Calculated properties

rigid-ion Morse (force field) predicts that post-perovskite MgGeO3 in Cmcm has a volume of 9.4 Å³ per atom. Measurements on MgGeO3 (C2/c) find a volume of 10.88 Å³/atom (293 K, diffraction).